Computed values

We ran HSE06 on Cs2HBr in Pmma, orthorhombic and found that its calculated direct band gap is 4.22 eV.
When Ba2IrH in P3m1, trigonal is calculated with r2SCAN, the calculated E_gap is 0.00 eV.
We ran r2SCAN on PtSbTe in P2_13, cubic and found that its width of the photon-energy range with indefinite permittivity is 0.00 eV, its C* value in CIELAB colour space is 2, its lightness index L* is 77, its a* value is -1, its b* is -1 and its smallest eigenvalue of the plasma frequency tensor is 3.97 eV.
Experimentally, TlYSe2 (R-3m) has a = 4.2, c = 23.26 Å (α-NaFeO2 type). Experimentally, TlYSe2 (monoclinic) has a density of 6.34 g/cm³ (X-ray). When TlYSe2 in R-3m, rhombohedral is calculated with PBEsol, the density ρ is 6.744 g/cm^3, the mean nearest-neighbour distance is 2.951 Å, the lattice parameter a is 4.106 Å, the lattice constant c is 22.83 Å and the ⟨d⟩ from the Tl site to its 6 NNs is 3.247 Å.
Measurements on TiSnO3 (R-3) find a bulk modulus of 23 GPa (synchrotron powder diffraction in a diamond anvil cell to 19 GPa). When ilmenite-type TiSnO3 is calculated with r2SCAN+rVV10, the incompressibility is 44 GPa.
When ScAl2N3 in P3m1, trigonal is calculated with PBEsol, the θD from the mean sound velocity is 628.7 K.
When Pb2Au4SeS3 in P21 is calculated with r2SCAN+rVV10, the density ρ is 9.43 g/cm^3, the energy relative to competing phases is 28 meV atom⁻¹ and the atomization energy per atom is 3.61 eV/atom.
Measurements on GaAlO3 (alloy, R-3c) find a band gap of 6.45 eV (film, XPS energy-loss onset). When GaAlO3 in R-3, rhombohedral is calculated with MS2, the calculated E_gap is 4.38 eV.
We ran PBEsol, harmonic on LiSi4C2N3 in Cmc2_1, orthorhombic and found that its softest optical mode frequency at q = 0 in GGA-PBEsol (negative if unstable) is 242 cm^-1, its PBEsol wavenumber of the highest mode at q = 0 with no LO-TO correction is 1065 cm^-1, its PBEsol frequency of the softest cell-doubling mode (negative values denote imaginary modes) is 107 cm^-1, its GGA-PBEsol frequency of the leading phonon instability (negative, 0 if absent) is 0 cm^-1, its maximum phonon frequency (PBEsol) is 1145 cm^-1 and its PBEsol mean phonon frequency ⟨ω⟩ is 570 cm^-1.
We ran rev-vdW-DF2 on ScCuS2 in P3m1, trigonal and found that its direction-averaged hole mass mh (harmonic mean) is 0.488 m_0.
When B3 magnesium selenide is calculated with r2SCAN, with polar phonons by Feynman's polaron, the Fröhlich polaron mass for electrons is 0.245 m_0 and the hole large-polaron effective mass is 2.039 m_0.
When thortveitite-type manganese pyrophosphate is calculated with PBE, the calculated direct band gap is 2.56 eV.
When Zr4GeTe2 in I4/mcm is calculated with PBE, the total magnetic moment per atom is 0.00 μ_B/atom.
We ran revPBE on MgMoO3 in Cmcm and found that its electronic DOS in a window of about ±0.2 eV centered on the Fermi energy is 0.598 states/eV per atom.
Experimentally, unstrained In2O3 (cubic, Ia-3) has an electron mass of 0.3 m_e. We ran r2SCAN on indium oxide in P3_121, trigonal ((11-20) biaxial strain, ε = +0.5%) and found that its effective mass of electrons is 0.14 m_0.
When Zn4TeS3 in I-42m, tetragonal is calculated with HSE06, the calculated direct band gap is 2.70 eV.
We ran DD-RSH-CAM with spin-orbit coupling on double perovskite Cs2NaBiBr6 and found that its calculated E_gap is 4.39 eV.
When rock-salt BaSe in Fm-3m (-0.5% uniaxial strain along [110]) is calculated with PBEsol, the lowest ω_opt(Γ) (< 0 if imaginary) is 107.1 cm^-1, the directionally averaged lattice thermal conductivity κL at 300 K is 8.343 W/m·K and the average κL at 300 K (isotopically pure) is 8.566 W/m·K.
When Ta2Re2Ga in R-3m is calculated with r2SCAN, the volume is 15.9 Å3/atom.
When CuAl in P6_3/mmc, hexagonal (in the AgAl lattice) is calculated with r2SCAN, the (ρλ)_c is 11.94 10⁻¹⁶ Ω m².
When MgIr2O6 in C2/m, monoclinic is calculated with r2SCAN, the formation energy from the elements is -1.24 eV/atom.
We ran r2SCAN on Hf2BTe MAX phase and found that its volume is 18.7 Å3/atom.
Experiment gives BaO (rock salt, Fm-3m) at ambient pressure a longitudinal speed of sound of 4.523 km/s (298 K, adiabatic, Hill average of single-crystal constants, ultrasonic pulse), a transverse speed of sound of 2.436 km/s (single crystal, 298 K, Hill average from single-crystal constants, ultrasonic pulse) and a Debye temperature of 296.4 K (280 K, from elastic constants, Hill average of single-crystal constants). We ran PET-OMAD-S (machine-learned potential) on rock-salt barium oxide (under an applied pressure of 6 GPa) and found that its longitudinal sound speed in the polycrystalline material is 4.848 km s⁻¹, its speed of sound (shear waves, polycrystal) is 2.516 km s⁻¹ and its θD from the mean sound velocity is 311.7 K.
When Y4CdS7 in Cm, monoclinic is calculated with r2SCANh, the volume is 22.6 Å3/atom.
We ran r2SCAN on LaLuS3 in Cmcm and found that its formation energy from the elements is -2.45 eV/atom.
When Tl2PtI6 in Fm-3m, cubic is calculated with r2SCAN, the total magnetic moment per atom is 0.00 μ_B/atom.
We ran PBE+D3(BJ) on a freestanding sheet of InGaSSe in P-3m1, trigonal (3 layers thick) and found that its cleavage energy is 0.30 J/m^2.
When palmierite-type Ba3Nb2O8 is calculated with HSE06, the total magnetic moment per atom is 0.00 μ_B/atom.
We ran r2SCAN on Heusler UAu2In and found that its maximum atomic magnetic moment μ_max is 2.48 μ_B, its spontaneous magnetization is 0.00 T, its absolute DOS spin polarization at EF is 0.0 % and its E(lowest non-FM order) − E(FM) is -60 meV per magnetic atom.
We ran PBE on AlBNP in P3m1 (+0.5% uniaxial strain along [11-20]) and found that its volume is 11.7 Å3/atom.
We ran PBEsol on Al2O3: the α-Al2O3(0001) surface with 2 F and 2 H added, structure e4a042 and found that its energy relative to the starting structure is 1.46 eV.
When MgAl4Sb5 in I-4, tetragonal is calculated with r2SCAN+rVV10, the density ρ is 4.11 g/cm^3, the energy relative to competing phases is 79 meV atom⁻¹, the atomization energy per atom is 3.26 eV/atom and the total density of states (TDOS) at EF is 0.42 per eV per atom.